Simulation summary

| Formula | Space group | Case | Method | Remark | Result | expt. |
|---|---|---|---|---|---|---|
| NbPt3 | Pm-3m | +0.5% (001) biaxial strain | HSE | - | average volume per atom 15.6 Å³ per atom | unstrained NbPt3 (P21/m): volume 15.35 Å³/atom (diffraction) |
| Zr2Rh6C | Fm-3m | - | r²SCAN | - | ε″ (interband, 0.5 eV) 41; ε″ (interband, 0.75 eV) 29; ε″ (interband, 1 eV) 21; ε″ (interband, 1.25 eV) 13; ε″ (interband, 1.5 eV) 25; ε″ (interband, 2 eV) 23 | - |
| MgInAlTe4 | I-4 | - | HISS+SOC | - | frequency of the lowest Γ-point optical mode (negative values denote imaginary frequencies) 55.37 cm-1 | - |
| Y5Sn3 | I4/mcm | - | r²SCAN | - | average net Bader charge per Y atom 1.31 e; average net Bader charge per Sn atom -2.19 e | - |
| CaGeSiO5 | C2/c | Fe_Ge | r2SCAN with HSE06 band edges | further charges may be stable | number of unpaired spins in charge state +1 3; number of unpaired spins in charge state 0 4; number of unpaired spins in charge state -1 5; number of unpaired spins in charge state -2 4 | - |
| Sr2GaSiP | P21/m | Va_P, at the allowed chemical potentials that minimize its formation energy | r2SCAN+rVV10 with HSE06 band edges | further charges may be stable | E_f(q = +2, EF = E_VBM) 0.26 eV; E_f(q = +1, EF = E_VBM) -0.09 eV; E_f(q = 0, EF = E_VBM) 0.34 eV | - |
| LiPd2Al4 | Fd-3m | - | r²SCAN | - | width of the transparency window above the lowest plasmon 0.00 eV; width of the hyperbolic energy window 0.00 eV; C* (CIE L*C*h) 41; CIELAB lightness 80; a* (CIE 1976 L*a*b*) 25; b* 33 | - |
| MgHf2C | R3m | (11-20) surface, 9.8 Å film | r²SCAN | - | average DOS within approximately ±0.2 eV of the Fermi level 0.653 states/eV per atom | - |
| FeRu6Ga5 | Cmmm | - | r²SCAN | - | occupation n_3d per Fe atom 6.4; occupied Fe 3d band center relative to the Fermi level -3.46 eV; occupation n_4d per Ru atom 7.5; occupied Ru 4d band center relative to the Fermi level -2.21 eV; occupation n_4s per Ga atom 1.0; occupied Ga 4s band center relative to the Fermi level -7.48 eV | - |
| NbCoNiAl | P4/nmm | - | MS-B86bl | doubtful: it includes the strain energy of another functional's geometry | relative energy vs. F-43m ordering -33.90 meV per atom | - |
| Mg5ZnSb4 | P3m1 | temperature: 300, bands: hse06 | Boltzmann transport with scattering in proportion to the density of states (r2SCAN's bands fitted to HSE06's, with spin-orbit coupling) | - | S (undoped, T = 300 K, τ⁻¹ ∝ DOS) -21 μV/K | - |
| Sr2AsF | R-3m | - | GGA-PBEsol | doubtful: the cell is unstable against strain in DFT | C11 55.62 GPa; C12 38.87 GPa; C13 22.28 GPa; C33 33.32 GPa; C44 19.28 GPa | - |
| Ca2MgWN4 | Pmn21 | - | r²SCAN | - | electron effective mass mn* (density of states) 2.3 mₑ; effective conduction band density of states (300 K) 8.8e+19 cm^-3; energy offset of the second conduction band from the first 0.21 eV; valence-band hole effective mass 2.6 mₑ; mdh* 3.2 mₑ; effective density of states for holes at T = 300 K 1.4e+20 cm^-3 | - |
| BaCa(HPO4)2 | P21/c | - | r²SCAN | - | Ba-site Vzz -10.6 ×10²¹ V/m²; quadrupole asymmetry parameter for barium 0.13; size of the Ba NMR quadrupolar coupling CQ 60.7 MHz; highest NQR transition frequency for Ba 30.4 MHz; Ca-site Vzz 2.30 ×10²¹ V/m²; quadrupole asymmetry parameter for calcium 0.74 | - |
| KNaRuF6 | P-31c | - | r2SCAN shifted to the HSE06 gap | - | theoretical absorption edge offset above Eg 0.07 eV; photon energy at which the direct absorption coefficient reaches 10 μm⁻¹ 6.40 eV; coefficient of direct absorption for 589 nm light 0.00 per μm; ideal PCE at 0.5 μm absorber thickness (direct transitions only) 2.5 % | - |
| Ta4Be2C5 | P-3m1 | - | r²SCAN | - | mass density 12.14 g/cm³; decomposition energy ΔEd (compound minus competing phases) 14 meV per atom; cohesive energy 7.61 eV per atom; Fermi-level density of states 0.22 per eV per atom | - |